DFT results

compound	symmetry	experiment	functional	zero point swelling [% of volume]	volume at 300 K [Å³/atom]	density at 300 K [g/cm³]	static bulk modulus [GPa]	bulk modulus at 0 K [GPa]	bulk modulus at 300 K [GPa]
AlCr₃B₄	Pmmm	volume 8.83 Å³/atom (diffraction)	r²SCAN	0.94	8.83	5.31	219	210	208